Calculated properties

crystal	symmetry	case	theory	remark	result	measured
C9H9ClO3	#4	at 0.5 GPa	r2SCAN+D3(BJ)	doubtful: two programs disagree under rVV10	unit cell dimension c 10.43 Å	C9H9ClO3 (P21): a = 6.377, b = 6.972, c = 10.514 Å (122 K, on the paper's own axes)
CaLa5Sn3	#193	-	DFT (r2SCAN)	-	B0 46 GPa	-
NbIr	#51	-	DFT (r2SCAN)	-	modulus of rigidity 94 GPa; Young's modulus 254 GPa	NbIr (L1_0, P4/mmm): Young's modulus 268 GPa
CaMgIn4S8	#160	-	r2SCAN+SOC	The undoped crystal's own electrons and holes change the coefficient by 10 μV/K or more up to 10¹⁸ per cm³ at 900 K, and the second set's often at heavier doping and lower temperature too. Those values hang on the gap, and on giving electrons and holes the same relaxation time. r2SCAN usually makes a gap too narrow. HSE06 gives these bands a gap of 1.52 eV	Seebeck coefficient S of the undoped material at 600 K -828 uV/K; Seebeck coefficient S of the undoped material at 900 K -546 uV/K	-
C14H14CdN2O5S2	C2/c	-	r2SCAN+rVV10	-	∂Eg/∂p -67.9 meV/GPa; calculated band-gap deformation potential dE_g/d ln V 1.21 eV; calculated V(∂Eg^dir/∂V) 1.24 eV; bulk modulus under hydrostatic loading 17.8 GPa	-
Zr2MnZn16	#160	-	DFT (r2SCAN)	-	elastic stiffness C11 203 GPa; elastic stiffness C12 65.3 GPa; elastic stiffness C13 62.2 GPa; elastic stiffness C33 197 GPa; elastic stiffness C44 64.5 GPa; elastic stiffness C14 -5.1 GPa	-
K3PuBr6	#148	-	r2SCAN+U	-	nearest-neighbour Pu–Br distance 2.89 Å; nearest-neighbour K–Br distance 3.27 Å	-
TlNiRuCl6	P312	-	r2SCAN+U+rVV10	-	nearest-neighbour Ru–Cl distance 2.36 Å; nearest-neighbour Ni–Cl distance 2.40 Å; nearest-neighbour Tl–Cl distance 3.13 Å	-
MgLa3Al(001) slab	#63	10.9 Å film	TM	doubtful: it includes the strain energy of another functional's geometry	specific surface energy 0.95 J m⁻²	-
RbAgCdBr4	#11	-	hybrid DFT (HSE06)	-	calculated direct band gap 3.56 eV; calculated energy gap including spin-orbit interaction 3.50 eV	-
Rb2Tl2Se3	#12	-	r2SCAN+rVV10	-	VB1–VB2 splitting 0.89 eV	-
amorphous 40.8La2O3-59.2SrO (mol%)	-	-	r2SCAN+rVV10	a learned potential made the glass	minimum thermal conductivity at room temperature (Cahill-Pohl model) 0.61 W/mK; high-temperature minimum thermal conductivity (Cahill model) 0.64 W/mK; longitudinal speed of sound 4.07 km/s; shear-wave velocity VS 2.01 km/s	-
SrSiO3	#2	-	r2SCAN+rVV10	-	crystal density 3.90 g/cm³; decomposition energy (negative if stable) 11 meV per atom; atomization energy per atom 6.36 eV/atom	SrSiO3 (hexagonal SrSiO3): density 3.65 g/cm³ (single crystal)
Zn3Mo2O9	P21/m	Ce on Zn's site, site 2a at 0 0 0	r2SCAN with HSE06 band edges	-	number of unpaired electrons in the +2 charge state 0.00; number of unpaired electrons in the +1 charge state 1; number of unpaired electrons in the 0 charge state 2	-
LiZnSH	#166	-	DFT (PBEsol)	-	heat of formation -0.65 eV/atom	-
BaCa3Te4	P4/mmm	at 2 GPa	hybrid DFT (HSE06)	-	calculated E_gap 2.06 eV	-
β-SrCN2	-	Y dopant on a Sr site (Y_Sr)	r2SCAN with HSE06 band edges	-	(+/-) defect level above the top of the valence band 4.13 eV; (+/-) defect level below the bottom of the conduction band 0.25 eV	-
BaAu2In2	#139	-	DFT (r2SCAN)	-	lowest ω_opt(Γ) (< 0 if imaginary) 47.94 1/cm	-
Mg2Cu3Au4	#12	-	DFT (r2SCAN)	-	absorption cross section per unit volume of a small sphere in water from 400 to 700 nm 25 μm²/μm³; absorption cross section per unit volume of a small sphere in water from 700 to 1350 nm 1.5 μm²/μm³	-
L10 FePt	-	on the lattice of RuPt	DFT (r2SCAN)	-	lowest ω_opt(Γ) (< 0 if imaginary) 140.7 1/cm	-
SrSbNO2	#46	-	hybrid DFT (HSE06)	-	calculated E_gap 1.03 eV	-
Ba3Rh(CN)3	P63/m	-	DFT (r2SCAN)	-	optical dielectric constant 6.08; lattice contribution to the static dielectric constant 7.66; n 2.46; birefringence δ 0.198; below-bandgap Fresnel reflectance 0.179; electronic polarizability αe 32.5 Å³ per formula unit	-
V8Sn	I4/mmm	(110) surface	r2SCAN+rVV10	-	specific surface energy 2.39 J m⁻²	-
thortveitite-type Yb2Si2O7	-	-	DFT (r2SCAN)	-	spacing between the uppermost valence band and the next one of like spin 0.00 eV	-
Li2AgGe	R-3m	-	DFT (r2SCAN)	-	calculated E_gap 0.00 eV	-
Ba6PtS5	#12	at 300 K	r2SCAN+rVV10	-	phonon frequency at 50% of cumulative κ_lat (grain size 100 nm) 44 1/cm; phonon frequency at 90% of cumulative κ_lat (grain size 100 nm) 107 1/cm	-
NaBa4Al2B8O18Br3	#102	-	DFT (r2SCAN)	-	E_hull 0.0 meV per atom; atomization energy per atom 6.23 eV/atom; crystal density 4.01 g/cm³	-
MgCuGa	#38	-	DFT (r2SCAN)	-	first-step mass gain due to Mg uptake 15.4 %	-
HfPdSi	Pnma	-	DFT (r2SCAN)	-	imaginary part of the interband dielectric function at 3 eV 15; imaginary part of the interband dielectric function at 5 eV 8.7	-
tetragonal FeSi2	-	-	DFT (r2SCAN)	the magnetic order is undecided	largest atom-resolved magnetic moment 0.18 Bohr magnetons; volume magnetization μ0M 0.05 T; spin polarization ratio at the Fermi energy (absolute value) 73 %; energetic preference for ferromagnetism over the lowest-lying alternative ordering -0.2 meV per magnetic atom	-
LaZr2	#63	-	DFT (r2SCAN)	-	L* 84; a* value 0.00; b* (CIELAB color) 1; chroma C* 1	-
Mn2CoSi	#139	-	DFT (r2SCAN)	-	bulk resistivity times mean free path along the axis where the product is largest 24.2 ×10⁻¹⁶ Ω m²; degree of spin polarization of the current 100 %	-